Calculated properties

Experiment gives NiGa (Pm-3m) a volume of 12.02 Å³/atom (diffraction). According to r2SCAN, B2 NiGa [Pm-3m] has a zero point swelling of 0.58 % of volume, a volume at 300 K of 12.12 Å³/atom, a density at 300 K of 8.79 g/cm³, a static bulk modulus of 176 GPa, a bulk modulus at 0 K of 172 GPa and a bulk modulus at 300 K of 164 GPa.
In the lab, LaCoAl4 (Pmma) shows a volume of 18.40 Å³/atom (diffraction) and a density of 4.61 g/cm³ (orthorhombic). At the r2SCAN level, LaCoAl4 [Pmma] shows a zero point swelling of 0.54 % of volume, a volume at 300 K of 18.30 Å³/atom, a density at 300 K of 4.63 g/cm³, a static bulk modulus of 88 GPa, a bulk modulus at 0 K of 86 GPa and a bulk modulus at 300 K of 84 GPa.
Experiment gives Al2Cu (I4/mcm) a volume of 14.96 Å³/atom (diffraction), a density of 4.35 g/cm³ and a bulk modulus of 113.4 GPa (4.2 K, ultrasonic pulse-echo). At the r2SCAN level, khatyrkite (Al2Cu) shows a zero point swelling of 0.74 % of volume, a volume at 300 K of 14.63 Å³/atom, a density at 300 K of 4.45 g/cm³, a static bulk modulus of 114 GPa, a bulk modulus at 0 K of 111 GPa and a bulk modulus at 300 K of 107 GPa.